Calculated properties

BeWCl5 (No. 12) / r2SCAN+U+rVV10 / maximum on-site magnetic moment 1.83 μB / μ0M 0.00 T / energy advantage of parallel spin alignment over the best alternative arrangement -122 meV per magnetic atom
BeSSe4 (No. 82) / GGA-PBEsol / frequency of the lowest Γ-point optical mode (negative values denote imaginary frequencies) -44.06 cm^-1
Zn2SSe (P3m1), +4.5% uniaxial strain along [11-20], other dimensions held / GGA-PBE / total energy per atom referenced to zero strain 12.31 meV atom⁻¹ / longitudinal stress in uniaxial tension (+) or compression (−) 4.206 GPa
Ge2Si (No. 2), B_Ge (site 3 of 4), 1 out of 16 / AM05 (remark: doubtful) / energy of substitution 0.9 eV
TiSi (No. 63) / PBEsol with the coupling to phonons / Sommerfeld coefficient 1.67 mJ/(mol K²)
LiH2AsO4 (No. 43) / r2SCAN+rVV10 / V/N 10 Å3/atom [expt.: LiH2AsO4 (Pna21): volume = 11.31 Å³/atom (diffraction)]
LiVSiO4 (No. 74) / r2SCAN+U / calculated direct band gap 1.53 eV
SiSn (P3m1) / GGA-PBEsol / V/N 27 Å3/atom
double perovskite Ba2YSbO6, start: r²SCAN / GW (G0W0 from r2SCAN) / calculated bandgap 6.3 eV
LaF3 (No. 176) / r2SCAN meta-GGA / V/N 16 Å3/atom [expt.: LaF3 (P-3c1): volume = 13.74 Å³/atom (diffraction)]
Li3Ca4RhN4 (No. 65) / r2SCAN meta-GGA / E_f -0.8 eV/atom
W2Os2Al11 (No. 2) / r2SCAN meta-GGA / volumetric mass density 7.65 g/cm3 / decomposition energy (negative if stable) 39 meV atom⁻¹ / cohesive energy Ec 5.11 eV/atom / density of states at the Fermi energy 0.27 per eV per atom
CdI2-type GeI2 (P-3m1), sheet, 3 layers / rev-vdW-DF2 / cleavage energy 0.2 J/m²
CuFe2O4 (No. 8) / r2SCAN meta-GGA / net spin moment 0.7 μB/atom [expt.: CuFe2O4 (inverse spinel): saturation moment per atom = 0.186 μB (0 K)]
white tin (Sn), at a pressure of 3 GPa / r2SCAN meta-GGA / frequency of the lowest Γ-point optical mode (negative values denote imaginary frequencies) 50.47 cm^-1
LiCl (No. 221) / r2SCAN+rVV10 / V/N 17 Å3/atom [expt.: LiCl (Fm-3m): volume = 17.00 Å³/atom (diffraction)]
LaPd2In (P63/mmc), (10-12) surface / r2SCAN meta-GGA / E_surf 1.0 J/m²
V5Pt3N (No. 193) / r2SCAN meta-GGA / maximum on-site magnetic moment 1.03 μB / μ0M 0.00 T / spin polarization ratio at the Fermi energy (absolute value) 0.0 % / energy advantage of parallel spin alignment over the best alternative arrangement -58 meV per magnetic atom
K2Pb2S3 (No. 199) / r2SCAN meta-GGA / V/N 32 Å3/atom
marcasite FeS2 (No. 58), at a pressure of 5 GPa / PET-OMAD-S (machine-learned potential) / κl,avg (300 K) 76.92 W/(m K) / average κL at room temperature (isotopically pure) 82.61 W/(m K) [expt.: FeS2 (Pa-3) at ambient pressure: thermal conductivity = 48 W/(m K) (300 K, steady-state longitudinal heat flow)]
RbIF2 (No. 205) / r2SCAN+rVV10 / volumetric mass density 4.21 g/cm3 / decomposition energy (negative if stable) 76 meV atom⁻¹ / cohesive energy Ec 2.99 eV/atom
BaP2O5F2 (No. 5) / DFT-LDA / E_f -2.9 eV/atom
RuPtAgAl (No. 216) / r2SCAN meta-GGA / V/N 15 Å3/atom
ThB2 (No. 191) / r2SCAN meta-GGA / V/N 14 Å3/atom
AgAuBr4 (No. 140) / r2SCAN meta-GGA (remark: without LO-TO splitting) / highest Γ-point phonon frequency 225 cm^-1
cubic BN / r2SCAN+rVV10 / volumetric mass density 3.51 g/cm3 / decomposition energy (negative if stable) 23 meV atom⁻¹ / cohesive energy Ec 6.94 eV/atom [expt.: density = 3.47 g/cm³ (zinc blende (c-BN)), cohesive energy = 309 kcal/mol (cubic, four-coordinate structure)]
RaPdH3 (I4/mmm) / r2SCAN meta-GGA / volumetric mass density 7.63 g/cm3 / decomposition energy (negative if stable) -18 meV atom⁻¹ / cohesive energy Ec 3.01 eV/atom
zinc-blende BP (No. 216), (110) in-plane biaxial strain of +1.5% / GGA-PBEsol / isotropic Poisson ratio (VRH) 0.117 / longitudinal wave speed cL in a polycrystal 11.13 km s⁻¹ / S-wave velocity of the polycrystalline material 7.329 km s⁻¹ / Debye temperature derived from elastic moduli 1048 K [expt.: unstrained BP (F-43m): Poisson's ratio = 0.19, Debye temperature = 985 K]
NaCl-type BaTe, uniaxial [110] strain of -1.5% / GGA-PBEsol / compression modulus 33 GPa [expt.: BaTe (Fm-3m): bulk modulus = 29.4 GPa (high-pressure x-ray diffraction)]
Mg2RhAl (No. 216) / r2SCAN meta-GGA / volumetric mass density 4.69 g/cm3 / decomposition energy (negative if stable) 160 meV atom⁻¹ / cohesive energy Ec 3.54 eV/atom / density of states at the Fermi energy 0.38 per eV per atom
LaOCl (P4/nmm) / HSE06@PBE / calculated lowest direct bandgap 6.183 eV
AgAl (No. 164) / BLYP / mean carrier speed at the Fermi energy 8.921 10⁵ m/s